Simulation summary

formula & symmetry & system & observed & method & remark & result \\
\hline
rock salt NaBr & Fm-3m & - & bulk modulus = 22.6 GPa (4.2 K) & GGA-PBEsol & - & bulk elastic modulus 22 GPa \\
Ta4VSi3 & I4/mcm & NSP calculation & - & GGA-PBE & - & volume 15.4 A^3/atom \\
Mn3O5 & P2/c & - & - & r2SCAN+U & - & volume 10.2 A^3/atom \\
GaBNAs & P-6m2 & +0.5% biaxial strain parallel to (0001) & - & PBE+D3(BJ) & - & bulk elastic modulus 70 GPa \\
ordered Sn0.1Ge0.7Si0.2 & R3m & Ga_Si defect (next to 4 Ge), x_Ga = 25% & - & GGA-PBEsol & - & electronic density of states near the Fermi level (within about 0.4 eV) 0.122 states/eV per atom \\
ZrTcGa & Imma & - & - & r²SCAN & - & density 8.53 g/cm^3; energy above the convex hull of competing phases -4 meV per atom; N(EF) 0.60 per eV per atom \\
TaSe2 & - & two-dimensional (2D) nanosheet, in-plane strain: +1%, biaxial & - & GGA-PBE & - & lowest ω_opt(Γ) (< 0 if imaginary) 121.3 1/cm \\
K2MgF4 & I4/mmm & - & - & GGA-PBEsol & - & lowest ω_opt(Γ) (< 0 if imaginary) 111.7 1/cm; mean κ_lat (T = 300 K) 3.207 W m⁻¹ K⁻¹; κph(300 K) perpendicular to the c axis 3.811 W m⁻¹ K⁻¹; lattice thermal conductivity parallel to c (300 K) 2.001 W m⁻¹ K⁻¹; Tr(κL)/3 at 300 K with zero isotopic mass variance 3.228 W m⁻¹ K⁻¹ \\
rhombohedral CsGeI3 & - & - & - & r2SCAN+rVV10 & - & density 4.63 g/cm^3; cohesion energy 2.77 eV per atom \\
SrMg2Sb2 & P-3m1 & lattice fixed to that of CaMg2Sb2 & - & GGA-PBEsol & - & hole effective mass (harmonic mean over directions) 0.211 m_e \\
GaBO2Te & C2 & - & - & r²SCAN & - & conduction-band density of states effective mass 1.07 m_e; lightest principal electron mass 0.14 m_e; CB to CB+1 separation ΔE at the CBM k-point 0.27 eV; hole density-of-states effective mass 0.79 m_e; smallest principal effective mass of holes 0.18 m_e; highest hole effective mass in any crystal direction 11.76 m_e \\
BePdF4 & I-4 & - & - & r²SCAN & - & density 4.35 g/cm^3; energy above the convex hull of competing phases 85 meV per atom; cohesion energy 4.27 eV per atom \\
ordered W0.5Mo0.5Se2 & C2/m & two-dimensional (2D) nanosheet, 1-layer slab & - & PBE+D3(BJ) & - & cleavage energy 0.57 J m⁻² \\
Li5BO4 & P21/m & - & - & r2SCAN+rVV10 & - & total magnetic moment per atom 0.00 μ_B/atom \\
Hf6Hg4C5 & R-3m & - & - & r²SCAN & - & total magnetic moment per atom 0.00 μ_B/atom \\
CuGaO2 grown in a hydrogen ambient (10^0 bar, 910 °C, anion share 1, Cu share 0.5) with Mg at a doping level of 10^18 cm⁻³ and given a post-growth anneal at 600 °C & - & - & - & r2SCAN & hydrogen from H2 or its compound with the anion, whichever gives it the lower chemical potential & decimal logarithm of the compensation charge density in cm⁻³ 15.11; dopant supersaturation -1.05 eV \\